* C28H18N2O2 (#14), at 3 GPa: r2SCAN+D3(BJ) a 20.85 Å, b 6.327 Å, cell parameter along the c axis 6.090 Å, D_calc 1.713 g/cc, average nearest-neighbour interatomic distance 1.146 Å, minimum distance from H to its nearest neighbors 1.013 Å [observed: C28H18N2O2 (P21/c): a = 21.28, b = 7.011, c = 6.54 Å (single crystal, 271 K, single-crystal X-ray diffraction, on the paper's own axes)]
* Sc2ZrGaN (#123), neutral Sc self-interstitial, 40-atom cell, from the pure elements: OFR2 (remark: doubtful: it includes the strain energy of another functional's geometry) formation enthalpy 4.29 eV
* SrYbCd2Bi4 (#107): r2SCAN+rVV10 computed electronic band gap 0.00 eV
* TaZn8 (I4/mmm), (110) surface, 11.6 Å film: r2SCAN+rVV10+SOC work function Φ 4.36 eV
* Al2SiO5 (Pnnm), (010) surface, ending in AlO2 (out of AlO4) over half a plane of Si, 2 O (out of AlO4) and O: r2SCAN meta-GGA filled surface-state position with respect to the VB maximum 0.29 eV, bulk CBM minus lowest unoccupied surface-state energy 0.51 eV, mean of the two principal surface stresses (tension positive) -0.7 N/m
* Ra2YSbO6 (#225): r2SCAN meta-GGA G_VRH 85.68 GPa, Hill Young's modulus EH 213.5 GPa, isotropic Poisson ratio (VRH) 0.246, polycrystalline P-wave velocity 5.586 km s⁻¹, polycrystalline shear wave velocity 3.243 km s⁻¹
* interface of PbTiO3 with KxAg1−xTaO3 (x = 0.5) on PbTiO3(001): a dielectric-dependent hybrid + spin-orbit coupling (remark: this method failed a lab check: barrier for electrons) CBM of K0.5Ag0.5TaO3 relative to PbTiO3 0.223 eV
* LiFePtO4 (#74): r2SCAN+U E_hull 0.0 meV atom⁻¹, D_calc 6.92 g/cc, formation energy E_f calculated with spin–orbit coupling (SOC) -1.461 eV atom⁻¹
* ScAlGe (#139), (0 0 1) slab, 13.7 Å film: HSE06 hybrid DFT work function Φ 3.41 eV
* GdMgPt (#189): r2SCAN meta-GGA mean net atomic charge of Gd from Bader analysis 1.48 e, mean net atomic charge of Mg from Bader analysis 1.44 e, mean net atomic charge of Pt from Bader analysis -2.92 e
* Ba3ScIr2O9 (#164): HSE06 hybrid DFT computed direct band gap 0.59 eV
* KBa4Sb3O (#140), neutral K-site vacancy, K-rich: r2SCAN+rVV10 formation enthalpy 2.04 eV
* TiPtS3Te (#156), As replacing S (site 3 of 3), 8.33% As: r2SCAN+D3(BJ) DOS within ~0.4 eV of EF 0.454 states/eV per atom
* Tl3Ba2USe6 (C2/m): r2SCAN+rVV10 shortest U–Se bond length 2.76 Å, shortest Tl–Se bond length 3.17 Å, shortest Ba–Se bond length 3.23 Å
* SrB2PtO6 (#148), -2.4% biaxial strain in the (0001) plane: r2SCAN meta-GGA harmonic average of the effective mass of holes over crystal directions 2.400 m₀, strain energy 9.866 meV atom⁻¹, mean in-plane stress σ∥ (positive = tensile) -5.485 GPa
* W2CrSe4Te2 (#156), -3.6% uniaxial strain along [0001]: HSE06 hybrid DFT (remark: not the ground state; doubtful) computed direct gap Eg,dir 1.174 eV